First-principles data

WO3 (P4/nmm) by r²SCAN+D4 → average volume per atom 13.9 Å³ per atom [expt.: volume = 13.83 Å³/atom (diffraction)]
C2 P1 S2 U5 (R3m) by r²SCAN → average volume per atom 19.5 Å³ per atom